DFT results

r2SCAN meta-GGA gives CaIrSiO6 (space group No. 163) a K/μ of 2.00, a longitudinal wave speed c_L of 6.24 km s⁻¹, a transverse speed of sound of 3.42 km s⁻¹, an average sound velocity of 3.81 km s⁻¹, a Debye temp. of 500 K and a theoretical minimum κ_L of 1.4 W m-1 K-1. r2SCAN+U+rVV10 gives Cs2RbTiCl6 (space group C2/m) a 5p orbital population per Cs atom (occupied states) of 6.0, a Cs 5p-band center vs. VBM (occupied states) of -7.81 eV, a 4p orbital population per Rb atom (occupied states) of 6.0, a Rb 4p-band center vs. VBM (occupied states) of -10.18 eV, a 3d orbital population per Ti atom (occupied states) of 2.4 and a 3p orbital population per Cl atom (occupied states) of 5.6. r2SCAN meta-GGA gives a randomly substituted solid solution of Ir0.5Ti0.5O2 (space group No. 136) an average iridium–oxygen nearest-neighbour (NN) separation of 1.98 Å and an average titanium–oxygen nearest-neighbour (NN) separation of 1.96 Å. r2SCAN meta-GGA predicts that the Sc-Mg-Ni compound Sc2MgNi2 (space group No. 127) has an unscreened Drude plasma frequency ħω_p of 3.91 eV, a minimum principal-axis bare plasma energy ħω_p,min of 2.82 eV, an energy of the lowest plasmon mode of 12.54 eV, a −ε_1/ε_2 at 633 nm of 0.44, an opaque-surface solar absorptance α_sol of 36 % and a daylight transmittance of a 10 nm film of 31 %. PET-OMAD-S (machine-learned potential) gives Zn4SnSiO8 (space group No. 216) a Voigt–Reuss–Hill shear modulus of 41.74 GPa, a VRH Young's modulus of 115.7 GPa, an elastic modulus C11 of 208.2 GPa, an elastic modulus C12 of 149.1 GPa, an elastic modulus C44 of 52.61 GPa and a Poisson's ratio (Voigt–Reuss–Hill average) of 0.386. r2SCAN meta-GGA predicts that the mercury beryllium sulfide Hg3BeS4 (space group No. 121) (evaluated at temperature T = 300 K) has a lattice thermal conductivity along the a axis of 0.65 W m-1 K-1, a lattice thermal conductivity along the b axis of 0.65 W m-1 K-1 and a phonon thermal conductivity parallel to c of 0.54 W m-1 K-1. PET-OMAD-S (machine-learned potential) predicts that the (001) surface of TaMo3 (space group P4/nmm) (12.7 Å film) has a surface energy σ of 3.86 J/m2. HSE06+BSE gives lucabindiite (KAs4O6Cl) a lowest direct exciton binding energy of 0.784 eV, an excitation energy of the lowest-lying bright excitonic state of 3.984 eV and a refractive index n at 589 nm with electron-hole interaction of 2.057. r2SCAN shifted to the HSE06 gap+SOC gives BiTeCl (space group P63mc) a calculated onset–gap separation (E_onset − E_gap) of 0.08 eV, a photon energy at which the direct absorption coefficient reaches 10 μm⁻¹ of 1.63 eV, an absorption coefficient at 589 nm from direct transitions of 19 per μm and a theoretical maximum power conversion efficiency of a 0.5 μm thick solar cell from direct absorption of 27.2 %. r2SCAN+U gives PbFe3O(PO4)3 (space group No. 11) a spin splitting between the valence band edges of 0.11 eV and an opposite-spin conduction band edge above the CBM of 0.63 eV. r2SCAN+rVV10 gives the vanadium telluride VTe3 (space group No. 11) a C11 of 32.1 GPa, a C12 of 10.0 GPa, a C13 of 11.8 GPa, a C22 of 79.0 GPa, a C23 of 7.6 GPa and a C33 of 34.8 GPa. HSEsol predicts that a Hg-for-Ag substitution (Hg_Ag) in Mg-La-Ag compound Mg3La4Ag (space group No. 123) (on 1 of 4 sublattice sites) has a density of states N(E) averaged over approximately E_F ± 0.4 eV of 0.832 states/eV per atom. DFT (PBEsol) predicts that the La-Pd-Ga compound LaPdGa (space group No. 44) has a density of states N(E) averaged over approximately E_F ± 0.4 eV of 0.668 states/eV per atom, a Voigt–Reuss–Hill shear modulus of 23.81 GPa, a VRH Young's modulus of 65.32 GPa, a direction-averaged ω_p of 3.684 eV, an orientation-averaged ρλ product of 17.10 10⁻¹⁶ Ω m² and a Poisson's ratio (Voigt–Reuss–Hill average) of 0.372. DFT (PBEsol) predicts that Cd substituting for Ag (site 2 of 2) in Ba2Ag2Se3 (space group P-1) (1 in 8) has a substitutional energy of 0.54 eV. r2SCAN+rVV10 with HSE06 band edges gives cubic YbHg (100) on a tetragonal SrMoO4 (001) substrate (remark: this method failed a lab check: a barrier's change between two metals on one substrate) a φ_Bn of 0.425 eV and a φ_Bp of 4.76 eV. PBEsol+SOC predicts that La3SnTe2 (space group Immm) has a λ of 0.20, a partial λ of the lowest three phonon branches relative to λ_tot of 16 %, a critical temperature for superconductivity of 0.00 K, a superconducting critical temperature T_c (anisotropic calculation) of 0.00 K, a renormalized Sommerfeld coefficient γ_0(1 + λ_ep) of 6.8 mJ/(K² mol of formula units) and a Fermi-level density of states g(E_F) summed over spin of 0.40 per eV per atom. r2SCAN meta-GGA predicts that CrSi (chromium monosilicide) (space group No. 198) has an intraband plasma frequency of 1.99 eV, a root-mean-square Fermi velocity of 2.22 ×10⁵ m/s and a current spin polarization of -15 %. r2SCAN meta-GGA gives MgZn2CrN4 (space group Pmn21) a mean force-constant self-term for Mg of 155 N/m, a mean force-constant self-term for Zn of 148 N/m, a mean force-constant self-term for Cr of 679 N/m and a mean force-constant self-term for N of 271 N/m. r2SCAN+rVV10 predicts that alpha-sodium monouranate has a G of 39 GPa and a Young's modulus of 99 GPa. r2SCAN meta-GGA gives MgTi3N (space group Cmcm) a titanium 3d density of states at the Fermi energy per eV per titanium atom of 0.84 and a nitrogen 2p density of states at the Fermi energy per eV per nitrogen atom of 0.035. DFT-LDA gives KRbLaYTe3S (space group No. 6) (remark: doubtful) a CBM effective mass of 0.43 m0. r2SCAN meta-GGA gives the Fe-Ni-Pt compound FeNi4Pt (space group No. 65) a spontaneous magnetization of 1.10 T and an electron spin polarisation at ε_F of -53 %. r2SCAN meta-GGA predicts that the Mg-Tm compound MgTm (space group No. 221) has a volume per atom of 27.9 Å³/atom. In the lab, MgTm (Pm-3m) shows a volume of 26.24 Å³/atom (diffraction). r2SCAN meta-GGA predicts that a (001) slab of beryllium hafnium telluride Be12Hf13Te12 (space group No. 59) (remark: on (001), next to Hf) has a r2SCAN E_act for surface dissociation of CH4 (gas-phase initial state) of 0.21 eV, an E_a(CH4* dissociation, r2SCAN) of 0.49 eV, an E_TS(CH4 dissociation, r²SCAN) of 0.21 eV and a r2SCAN dissociative adsorption energy of CH4 (adjacent fragments) of -1.28 eV.